Simulation summary

crystal & space group & theory & remark & heat of formation [eV/atom] & measured \\
\hline
MnTi3O8 & P63mc & r²SCAN+U & - & -2.83 & - \\
Ti₂Ni₃ & No. 63 & r²SCAN+rVV10 & doubtful: it includes the strain energy of another functional's geometry & -0.42 & - \\
TaNb2Mo5 & I4/mmm & r²SCAN+SOC & - & -0.13 & - \\
BeBr₂ & No. 72 & HSE06+D3 & - & -1.09 & formation enthalpy = -353.5 kJ/mol (298.15 K) \\
FeSi-type PdGa & - & DFT (LDA) & - & -0.70 & formation enthalpy = -143.2 kJ/mol (powder, direct synthesis calorimetry) \\
BaAu₂Sb₂ & No. 11 & r²SCAN+rVV10 & - & -0.67 & - \\
InI & Cmcm & r²SCAN+rVV10 & - & -0.52 & formation enthalpy = -116 kJ/mol, or -0.601 eV/atom (orthorhombic) \\
Mg₃Sc₂ & No. 166 & DFT (r2SCAN) & - & 0.02 & - \\
SrIr₄Si₂ & No. 136 & DFT (r2SCAN) & - & -0.64 & - \\
YbPdSb & No. 216 & DFT (r2SCAN) & - & -1.02 & - \\
Ca₄La₃CoMn₇O₂₄ & No. 146 & hybrid DFT (HSE06) & - & -2.31 & - \\
C₂₄H₁₈N₄O₆PdS₂ & No. 2 & r²SCAN+rVV10 & - & -0.17 & - \\